DFT results

r2SCAN+rVV10 run on Na3Nd2HoSe6 [C2/m, monoclinic] finished: electron effective mass along a = 0.45 m_0, electron effective mass along b = 0.45 m_0, electron effective mass perpendicular to the ab plane = 0.63 m_0
r2SCAN+rVV10 run on CuNi3Te8 [P-3m1, trigonal] finished: surface energy weighted by Wulff facet area fractions = 0.44 J/m^2, fraction of the Wulff shape covered by the predominant {hkl} family = 32 %, degree of flatness of the equilibrium particle shape = 1.63, elongation of the Wulff shape = 1, sphericity (Wulff construction) = 0.89, formation energy of a 5 nm nanoparticle = -0.096 eV/atom
r²SCAN run on SrAlGaB2O7 [R3], +3% biaxial strain in the (0001) plane finished: lowest ω_opt(Γ) (< 0 if imaginary) = 40.29 cm-1
r2SCAN+U run on SrV3O7 [Pnma, orthorhombic], (110) surface, O-terminated, with V beneath, from the bulk band edges finished: VBM depth below vacuum = 5.5 eV
HSE06+D3 run on InPS4 [I-4, tetragonal] finished: calculated band gap = 3.5 eV [measured: band gap 3.44 eV]
r²SCAN run on Sc4RhAg3 [P4/mmm] (remark: metallic, and in good metals electrons carry most of the heat) finished: B/G ratio = 3.40, P-wave velocity V_P = 4.59 km/s, transverse elastic wave velocity v_t = 2.11 km/s, average sound velocity = 2.38 km/s, T_D = 265 K, minimum lattice contribution to the thermal conductivity = 0.69 W/m-K
HSE06 run on U2PtSi3 [Pmm2, orthorhombic] finished: calculated band gap = 0.0 eV
r²SCAN run on In2Sn3S7 [P21/m, monoclinic] finished: ε_elec from r2SCAN = 10.49
r²SCAN run on Sc6Ga2O [Fm-3m, cubic] finished: shear modulus of elasticity = 43.1 GPa, E-modulus = 111 GPa, Poisson ratio (ν) = 0.29, calculated density = 4.21 g/cc, bulk modulus = 86.3 GPa, A_U = 0.59
r2SCAN+rVV10 run on LiTl2PaTe4 [P2/m, monoclinic] finished: closest Pa–Te contact distance = 2.92 Å, closest Li–Te contact distance = 2.99 Å, closest Tl–Te contact distance = 3.38 Å
HSE06 with spin–orbit coupling run on delta′-niobium nitride finished: Seebeck coefficient at zero doping and T = 300 K = 7 μV K⁻¹, Seebeck coefficient at zero doping and T = 600 K = 14 μV K⁻¹, Seebeck coefficient at zero doping and T = 900 K = 20 μV K⁻¹
r2SCAN+rVV10 run on antimony(III) oxyfluoride (SbOF) [P21/c, monoclinic], 121Sb Mössbauer resonance finished: δ(Sb) relative to InSb = -5.78 mm/s, nuclear quadrupole coupling constant of antimony = 16.52 mm/s, principal component of the electric field gradient at the antimony site = -37.7 ×10²¹ V/m², Sb quadrupolar asymmetry parameter η_Q = 0.12
PBEsol run on Sr2Sc2O5 [C2/m, monoclinic] finished: hole eff. mass (directional harmonic avg.) = 1.391 m_0, G_VRH = 44.29 GPa, Young's modulus E in the Hill approximation = 113.4 GPa, ν_H = 0.280, speed of sound (longitudinal, polycrystalline) = 5.739 km/s
r2SCAN with HSE06 band edges run on chalcopyrite copper gallium sulfide [I-42d, tetragonal], antisite S on the Ga sublattice, in the growth limit that most favours this defect finished: formation energy with the Fermi level at midgap = 2.13 eV
r²SCAN run on Cu3OsCl8 [C222, orthorhombic] finished: net spin moment = 0.2 Bohr magnetons per atom
r²SCAN run on IrPdSi2 [Pmc21, orthorhombic], (010) surface, t_film = 12.1 Å finished: specific surface energy = 2.0 J/m^2